crystal, symmetry, case, functional, remark, result, experiment
CdZr2TeO8, Cmmm, -, r2SCAN shifted to the HSE06 gap, -, refractive index at long wavelengths 2.00; electronic permittivity 3.99; refractive index at 589 nm 2.04; birefringence at long wavelengths 0.104; birefringence at 589 nm 0.107; Abbe number 37, -
MgB7, Imma, -, r2SCAN, -, distance to the next valence band 0.00 eV, -
monoclinic Ta2Se3(10-1)/rhombohedral ZnPdF6(01-12), -, -, r2SCAN+rVV10, -, shortest distance across 1.95 Å; interface dipole -3.65 eV, -
Sc4Bi2SbAs, P2/m, -, r2SCAN+rVV10, -, bulk modulus 74 GPa, -
Ca2Al2Hf2O9 (calcium aluminum hafnium oxide), #60, point defect Si_{Al}, r2SCAN with HSE06 band edges, -, emission width at 300 K (hole capture at charge 0) 0.73 eV, -
Ca3LaCr2Ti2O12, #1, -, r2SCAN+U, -, formation energy -3.18 eV per atom, -
Ca48MnGe7O64, #225, -, HSE06, -, calculated band gap 4.23 eV, -
Ba8V15ReO40(SeO3)8, #6, -, r2SCAN, the magnetic order is undecided, net magnetic moment 0.02 μB per atom, -
I4/mmm Ba2ZnN2(001) on C2/m Ga2O3(100), -, -, r2SCAN+rVV10, -, work of separation 0.706 J/m²; shortest distance across 3.01 Å; interface dipole -2.70 eV, -
Ca6Pd5Pt, Cmmm, -, r2SCAN, -, absorption of a small sphere in water (400 to 700 nm) 37 μm²/μm³; absorption of a small sphere in water (700 to 1350 nm) 3.8 μm²/μm³, -
Co-Pt-Bi compound CoPt3Bi8, #10, -, r2SCAN+rVV10, -, density 12.60 g/cm³; energy above competing phases 50 meV/atom; cohesive energy 3.80 eV/atom; states at Fermi level 0.32 per eV per atom, -
CsCl-type PrMg, -, -, r2SCAN, -, resistivity at 300 K 59.0 μΩ cm, -
Ti5Ni4In, P4/m, -, r2SCAN, -, "electrons per atom (filled shells, In 5p) 2.7; band centre from the Fermi level (filled shells, In 5p) -3.25 eV", -
CrMn2Ni, P4/mmm, +0.75% uniaxial strain along [100], MEAM (force field), -, lowest optical phonon at the zone centre (negative if imaginary) 166.8 cm⁻¹, -
Rb3Ac2PaTe6 (rubidium actinium protactinium telluride), #12, -, r2SCAN+rVV10, -, formation energy -1.53 eV per atom, -
Ba2CoO4, Cmcm, -, r2SCAN+U, -, quadrupole coupling size (Co) 50.3 MHz; highest NQR line (Co) 10.6 MHz, -
ordered CaAs0.5P0.5, #160, -, r2SCAN+rVV10 shifted to the HSE06 gap, -, refractive index at 589 nm (across c) 2.76; refractive index at 589 nm (along c) 4.48, -
monoclinic LaVO4, -, -, "r2SCAN, from the elastic constants", -, longitudinal sound speed of a polycrystal 5.66 km/s; shear sound speed of a polycrystal 2.90 km/s; Debye temperature from the elastic constants 396 K, -
SnMo4S3Se7, P3m1, -, rVV10, -, elastic constant C33 50.01 GPa; elastic constant C44 14.10 GPa; Poisson's ratio (Hill average) 0.257, -
ErMoO4Cl, #12, "point defect O_{i}, growth conditions most conducive to defect formation", r2SCAN with HSE06 band edges, -, formation energy with Fermi level in mid gap 3.05 eV, -
Au3Te6Se4, #2, -, r2SCAN+rVV10, -, density 7.73 g/cm³; energy above competing phases -53 meV/atom; cohesive energy 2.97 eV/atom; states at Fermi level 0.28 per eV per atom, -
YBiO2S, P21/m, -, r2SCAN shifted to the HSE06 gap with spin–orbit coupling, -, refractive index at 589 nm (nearly perpendicular to the bc plane) 2.56; refractive index at 589 nm (along b) 2.57; refractive index at 589 nm (at 7° from c) 2.75, -
CsBr3 (cesium bromide), #62, -, HSE06, -, calculated band gap 3.32 eV, -
Mg2B25, P-4n2, -, r2SCAN, "metallic, and in good metals electrons carry most of the heat", bulk over shear modulus 1.04; longitudinal sound speed 13.5 km/s; transverse sound speed 8.77 km/s; mean sound speed 9.62 km/s; Debye temperature 1452 K; minimum lattice thermal conductivity 4.4 W/(m K), -
EuLuF5 (europium lutetium fluoride), #15, -, r2SCAN, -, volume 13.2 Å³ per atom, -
SrAgScSe3, P21/m, -, r2SCAN, -, electron mass (along b) 0.42 m_e; electron mass (at 6° from a) 0.44 m_e; electron mass (at 6° from the normal to the ab plane) 2.5 m_e, -
Rh2CuSi (rhodium copper silicide), #225, -, rev-vdW-DF2, -, formation energy -0.42 eV per atom, -
K2NiF4-type Sr2TiO4, -, -, r2SCAN, -, electronic permittivity by r2SCAN 4.55, "electronic permittivity = 4.5 (powder, infrared reflectivity fit)"
ZnAl2O4 spinel, Fd-3m, "Se substituting for Zn, 1 in 4", PBEsol, -, substitution energy 5.41 eV, -
Ti2NbTaCo4Si4, #25, -, HSE06, doubtful: the cell and its end members may not have kept one structure, energy of mixing from Ti3TaCo4Si4 and Nb3TaCo4Si4 in the Pmm2 structure 75.07 meV/atom, -
SrCaMgF6, P-31c, -, r2SCAN, -, quadrupole coupling size (Ca) 2.79 MHz; highest NQR line (Ca) 0.597 MHz; field gradient Vzz (Mg) 0.25 ×10²¹ V/m²; field gradient's asymmetry (Mg) 0.00; quadrupole coupling size (Mg) 1.22 MHz; highest NQR line (Mg) 0.365 MHz, -
Mg-Sc-Ga compound MgScGa, #194, -, r2SCAN, -, lattice constant a 4.755 Å; lattice constant c 5.876 Å; density 4.011 g/cm³; mean distance to the nearest neighbour 2.810 Å; shortest distance between two atoms 2.745 Å, -